Simulation summary

CrRh5Ir2 (I4/mmm); DFT-r2SCAN; energy above hull (E$_{hull}$) 33 meV/atom; E$_{coh}$ 5.69 eV/atom; DOS(E$_{F}$) 0.95 per eV per atom; band-structure Sommerfeld coefficient γ$_{band}$ 18.00 mJ/(mol K²); theoretical density 14.33 g/cm³; ΔE$_{f}$ with SOC -0.083 eV/atom
Ca1 P2 S6 (C2/c, no. 15); DFT-r2SCAN; molar heat capacity at constant volume at 50 K 51.3 J/(mol K); molar heat capacity at constant volume at 100 K 106.2 J/(mol K); molar heat capacity at constant volume at 200 K 164.7 J/(mol K); molar heat capacity at constant volume at 298 K 190.8 J/(mol K); molar heat capacity at constant volume at 600 K 214.2 J/(mol K); molar heat capacity at constant volume at 1000 K 220.5 J/(mol K)
Fe5Ir4 (I4/mmm); PBEsol+DMFT (remark: not the ground state); electronic heat capacity coefficient 123.84 mJ/(mol K²)
FePd3 (I4/mmm); DFT-r2SCAN; energy above hull (E$_{hull}$) 6 meV/atom; E$_{coh}$ 4.39 eV/atom; DOS(E$_{F}$) 0.46 per eV per atom; band-structure Sommerfeld coefficient γ$_{band}$ 4.36 mJ/(mol K²); theoretical density 10.82 g/cm³ [observed: FePd3 (Pm-3m): Sommerfeld coefficient 32.68 mJ/(mol K²) (atomically ordered alloy)]
Fe4 Pd1 V1 (F-43m, no. 216), constrained to the NbFe$_{4}$Pd lattice; PBEsol+DMFT; electronic heat capacity coefficient 193.14 mJ/(mol K²)
L21 PrAg2In; DFT-r2SCAN; energy above hull (E$_{hull}$) 0.0 meV/atom; DOS(E$_{F}$) 0.32 per eV per atom; band-structure Sommerfeld coefficient γ$_{band}$ 3.04 mJ/(mol K²); theoretical density 8.66 g/cm³ [observed: Sommerfeld coefficient 6480 mJ/(mol K²) (Heusler, approximate, apparent heavy-fermion value, earlier lower-quality samples)]
beta-divanadium nitride (V2N) (P-31m, no. 162); PBEsol+DMFT; electronic heat capacity coefficient 4.941 mJ/(mol K²)
Bi1 In3 Sn4 (Pmn2$_{1}$, no. 31); DFT-r2SCAN; energy above hull (E$_{hull}$) 108 meV/atom; E$_{coh}$ 2.73 eV/atom; DOS(E$_{F}$) 0.46 per eV per atom; band-structure Sommerfeld coefficient γ$_{band}$ 8.72 mJ/(mol K²); theoretical density 7.46 g/cm³; ΔE$_{f}$ with SOC 0.090 eV/atom
Fe1 Ta2 (P-3m1, no. 164); DFT-r2SCAN; energy above hull (E$_{hull}$) 144 meV/atom; E$_{coh}$ 6.78 eV/atom; DOS(E$_{F}$) 0.84 per eV per atom; band-structure Sommerfeld coefficient γ$_{band}$ 5.97 mJ/(mol K²); theoretical density 14.76 g/cm³; ΔE$_{f}$ with SOC 0.070 eV/atom
Al3 Zn13 (Amm2, no. 38); DFT-r2SCAN; energy above hull (E$_{hull}$) 49 meV/atom; E$_{coh}$ 1.82 eV/atom; DOS(E$_{F}$) 0.27 per eV per atom; band-structure Sommerfeld coefficient γ$_{band}$ 10.4 mJ/(mol K²); theoretical density 6.53 g/cm³
Al1 Ca1 Mg11 (C2/m, no. 12); DFT-r2SCAN; energy above hull (E$_{hull}$) 29 meV/atom; E$_{coh}$ 1.91 eV/atom; DOS(E$_{F}$) 0.39 per eV per atom; band-structure Sommerfeld coefficient γ$_{band}$ 12.0 mJ/(mol K²); theoretical density 1.81 g/cm³
As4 Cu4 O2 Y3 (I4/mmm, no. 139); DFT-r2SCAN; energy above hull (E$_{hull}$) 33 meV/atom; E$_{coh}$ 4.91 eV/atom; DOS(E$_{F}$) 0.23 per eV per atom; band-structure Sommerfeld coefficient γ$_{band}$ 7.0 mJ/(mol K²); theoretical density 6.58 g/cm³
Ac1 Cr1 O1 Se2 (C2/m, no. 12); DFT-r2SCAN; energy above hull (E$_{hull}$) 0.0 meV/atom; E$_{coh}$ 5.13 eV/atom; DOS(E$_{F}$) 0.08 per eV per atom; band-structure Sommerfeld coefficient γ$_{band}$ 0.95 mJ/(mol K²); theoretical density 7.41 g/cm³; ΔE$_{f}$ with SOC -2.145 eV/atom
Ga4 Rh1 (P-42$_{1}$c, no. 114); PBEsol+DMFT; electronic heat capacity coefficient 3.640 mJ/(mol K²)
iron monosilicide (FeSi) (Pm-3m, no. 221), under an applied pressure of 12 GPa; PBEsol+DMFT; electronic heat capacity coefficient 2.032 mJ/(mol K²) [observed: FeSi (cubic, P213): Sommerfeld coefficient 5.1 mJ/(mol K²) (linear term below 0.1 K, from defect-induced carriers)]
Cr1 Rb3 Sc3 Se8 (R-3m, no. 166); r2SCAN+rVV10; energy above hull (E$_{hull}$) 56 meV/atom; E$_{coh}$ 4.29 eV/atom; DOS(E$_{F}$) 0.24 per eV per atom; band-structure Sommerfeld coefficient γ$_{band}$ 8.5 mJ/(mol K²); theoretical density 4.30 g/cm³
InAlO2 (P63/mmc); DFT-r2SCAN; entropy S at T = 298.15 K 71.28 J/(mol K)
Mg3 Rh1 Zn1 (Pmmn, no. 59); DFT-r2SCAN; energy above hull (E$_{hull}$) 75 meV/atom; E$_{coh}$ 2.69 eV/atom; DOS(E$_{F}$) 0.39 per eV per atom; band-structure Sommerfeld coefficient γ$_{band}$ 4.65 mJ/(mol K²); theoretical density 4.43 g/cm³
C2 F3 La6 N1 (C2/m, no. 12); DFT-r2SCAN; energy above hull (E$_{hull}$) 31 meV/atom; E$_{coh}$ 5.74 eV/atom; DOS(E$_{F}$) 0.36 per eV per atom; band-structure Sommerfeld coefficient γ$_{band}$ 10.3 mJ/(mol K²); theoretical density 6.70 g/cm³
Pt2 Sc1 Ta1 (Amm2, no. 38); DFT-r2SCAN; energy above hull (E$_{hull}$) 64 meV/atom; E$_{coh}$ 6.78 eV/atom; DOS(E$_{F}$) 0.63 per eV per atom; band-structure Sommerfeld coefficient γ$_{band}$ 6.00 mJ/(mol K²); theoretical density 14.9 g/cm³; ΔE$_{f}$ with SOC -0.935 eV/atom
Ti$_{2}$AlN MAX phase; r2SCAN+DMFT at 600 K with a fixed double counting; spectral weight on magnetic ions normalised to the total at the poorer edge of the DMFT energy gap, assigned 0 if there is no gap or a broad band sets it 0.00 %; electronic heat capacity coefficient by DMFT 4.8 mJ/(mol K²) [observed: Sommerfeld coefficient 5.92 mJ/(mol K²) (MAX phase, low-temperature heat capacity)]
4H-SnS2 (P63mc), element: Sn; r2SCAN+rVV10, harmonic, at constant volume; r²SCAN-calculated harmonic lattice heat capacity C$_{v}$ at 298 K 67.8 J/(mol K) [observed: SnS2 (P-3m1): heat capacity 70.1 J/(mol K) (298.15 K)]
B2 Ca3 Pd6 Pt1 (R-3m, no. 166); DFT-r2SCAN; energy above hull (E$_{hull}$) 28 meV/atom; E$_{coh}$ 4.77 eV/atom; DOS(E$_{F}$) 0.18 per eV per atom; band-structure Sommerfeld coefficient γ$_{band}$ 5.0 mJ/(mol K²); theoretical density 8.18 g/cm³; ΔE$_{f}$ with SOC -0.686 eV/atom
Ho11 In6 Si4 (I4/mmm, no. 139); DFT-r2SCAN; energy above hull (E$_{hull}$) 0.0 meV/atom; DOS(E$_{F}$) 0.45 per eV per atom; band-structure Sommerfeld coefficient γ$_{band}$ 22.1 mJ/(mol K²); theoretical density 8.34 g/cm³
Mg4 Sb9 Sr9 (Pbam, no. 55); r2SCAN, harmonic; upper-to-lower edge frequency ratio of the lowest phonon band gap (r2SCAN, 1 if no gap) 1.13; vibrational zero-point energy at the r²SCAN level 21.7 meV/atom; vib. entropy (298 K, r2SCAN) 937 J/(mol K)
Cu1 Ga4 Rh1 (I4$_{1}$/amd, no. 141); DFT-r2SCAN; energy above hull (E$_{hull}$) 40 meV/atom; E$_{coh}$ 3.75 eV/atom; DOS(E$_{F}$) 0.39 per eV per atom; band-structure Sommerfeld coefficient γ$_{band}$ 5.52 mJ/(mol K²); theoretical density 7.58 g/cm³
Mn4 Ru1 Ta1 (F-43m, no. 216); PBEsol+DMFT; electronic heat capacity coefficient 14.868 mJ/(mol K²)
cubic CaVO$_{3}$, constrained to the SrVO$_{3}$ lattice; PBEsol+DMFT; electronic heat capacity coefficient 7.985 mJ/(mol K²) [observed: CaVO3 (Pnma): Sommerfeld coefficient 9.25 mJ/(mol K²) (below 20 K, by heat-pulse calorimetry, on a polycrystal)]
BaSrLaBiO6 (Pc); DFT-r2SCAN; molar heat capacity at constant volume at 50 K 53 J/(mol K); molar heat capacity at constant volume at 100 K 113 J/(mol K); molar heat capacity at constant volume at 200 K 182 J/(mol K); molar heat capacity at constant volume at 298 K 212 J/(mol K); molar heat capacity at constant volume at 600 K 239 J/(mol K); molar heat capacity at constant volume at 1000 K 245 J/(mol K)
Ag2 Pa1 Se6 Tl3 (C2/m, no. 12); r2SCAN+rVV10; energy above hull (E$_{hull}$) 32 meV/atom; E$_{coh}$ 3.67 eV/atom; DOS(E$_{F}$) 0.46 per eV per atom; band-structure Sommerfeld coefficient γ$_{band}$ 13.0 mJ/(mol K²); theoretical density 8.01 g/cm³; ΔE$_{f}$ with SOC -0.607 eV/atom
Ca1 Ge2 Ru2 (I4/mmm, no. 139); r2SCAN, harmonic; upper-to-lower edge frequency ratio of the lowest phonon band gap (r2SCAN, 1 if no gap) 1; vibrational zero-point energy at the r²SCAN level 34.2 meV/atom; vib. entropy (298 K, r2SCAN) 154.0 J/(mol K)
Ca2 Sr2 Zn3 (R-3m, no. 166); DFT-r2SCAN; energy above hull (E$_{hull}$) 68 meV/atom; E$_{coh}$ 1.88 eV/atom; DOS(E$_{F}$) 0.58 per eV per atom; band-structure Sommerfeld coefficient γ$_{band}$ 9.52 mJ/(mol K²); theoretical density 3.50 g/cm³